{"compound": "NiFe2SiO6", "space_group": "#2", "method": "r2SCAN+U", "energy above competing phases [meV/atom]": 46}
{"compound": "AgHg2InS4", "space_group": "I-42m", "method": "SOGGA", "shear modulus (Hill average) [GPa]": 15.40, "Young's modulus (Hill average) [GPa]": 42.74, "elastic constant C11 [GPa]": 74.98, "elastic constant C12 [GPa]": 58.29, "elastic constant C13 [GPa]": 57.86, "elastic constant C33 [GPa]": 74.28}
{"compound": "Ca3WO6", "space_group": "#148", "system": "V_W, 3a position with (x, y, z) = (0, 0, 0)", "method": "HSE06", "remark": "further charges may be stable", "transition level above valence band (+3/+2) [eV]": 0.55, "transition level below conduction band (+3/+2) [eV]": 4.32, "transition level above valence band (+2/0) [eV]": 1.90, "transition level below conduction band (+2/0) [eV]": 2.97, "transition level above valence band (0/-2) [eV]": 2.58, "transition level below conduction band (0/-2) [eV]": 2.29}
{"compound": "Dy2Al", "space_group": "Pnma", "method": "r²SCAN", "mean Bader charge (Dy) [e]": 0.99, "mean Bader charge (Al) [e]": -1.98}
{"compound": "Pd5InTe2", "space_group": "#139", "method": "r²SCAN", "shear modulus [GPa]": 21, "Young's modulus [GPa]": 53}
{"compound": "1L-Mo0.75W0.25S2/1L-WTeS", "method": "r2SCAN+rVV10", "binding energy [meV/Å²]": 17.91, "spacing [Å]": 3.392, "interface dipole [eV]": -0.021}
{"compound": "C8H20AlN3", "space_group": "P-1", "method": "r2SCAN+rVV10", "field gradient Vzz (Al) [×10²¹ V/m²]": 5.11, "field gradient's asymmetry (Al)": 0.38, "quadrupole coupling size (Al) [MHz]": 18.1, "highest NQR line (Al) [MHz]": 5.29}
{"compound": "ScAgSn", "space_group": "#186", "method": "r²SCAN", "electrons per atom (filled shells, Sn 5p)": 3.5, "band centre from the Fermi level (filled shells, Sn 5p) [eV]": -2.86}
{"compound": "Y2MoO6", "space_group": "#19", "method": "r²SCAN", "net magnetic moment [μB/atom]": 0.00}
{"compound": "Hf2ZrNi4Bi2Sb2", "space_group": "#121", "method": "r²SCAN", "field gradient Vzz (Hf) [×10²¹ V/m²]": -4.41, "field gradient's asymmetry (Hf)": 0.00, "quadrupole coupling size (Hf) [MHz]": 360, "highest NQR line (Hf) [MHz]": 77.1, "field gradient Vzz (Zr) [×10²¹ V/m²]": -0.38, "field gradient's asymmetry (Zr)": 0.00}
{"compound": "C12H12S4", "space_group": "#14", "system": "P = 4 GPa", "method": "LDA", "volume [Å³/atom]": 8.1, "experimental value": "C12H12S4 (P21/c) at ambient pressure: volume = 10.66 Å³/atom (296 K, diffraction)"}
{"compound": "ZnIn2", "space_group": "I4/mcm", "system": "on the lattice of AgIn2", "method": "PBEsol", "density of states within about 0.2 eV of the Fermi level [states/eV per atom]": 0.380, "Drude plasma energy (mean over directions) [eV]": 8.966, "Drude plasma energy (in the basal plane) [eV]": 8.938, "Drude plasma energy (along c) [eV]": 9.023, "resistivity times mean free path, ρλ (mean over directions) [10⁻¹⁶ Ω m²]": 8.473, "resistivity times mean free path, ρλ (in the basal plane) [10⁻¹⁶ Ω m²]": 8.488}
{"compound": "t-HfO2", "system": "+1.5% [001] uniaxial strain", "method": "r²SCAN", "volume [Å³/atom]": 11.1, "experimental value": "unstrained HfO2 (P21/c): volume = 11.53 Å³/atom (diffraction)"}
{"compound": "substitutional As on the Ge site at the NiGe(010)/Ge(001) interface", "system": "1.55 x 10^14 cm^-2", "method": "r²SCAN", "remark": "the Fermi level reaches a band edge; an idealized interface; this method failed its lab check", "electron barrier [eV]": 0.31, "hole barrier [eV]": 0.05}
{"compound": "Li4VO4F", "space_group": "#9", "method": "r²SCAN", "formation energy [eV/atom]": -2.65}
{"compound": "Fr2TcCl6", "space_group": "#225", "method": "r2SCAN+rVV10", "electron density of states mass [m_e]": 4.5, "effective density of conduction states at 300 K [per cm³]": 2.4e+20, "distance to the next conduction band of its spin [eV]": 0.04, "hole mass [m_e]": 5.5, "hole density of states mass [m_e]": 6.6, "effective density of valence states at 300 K [per cm³]": 4.2e+20}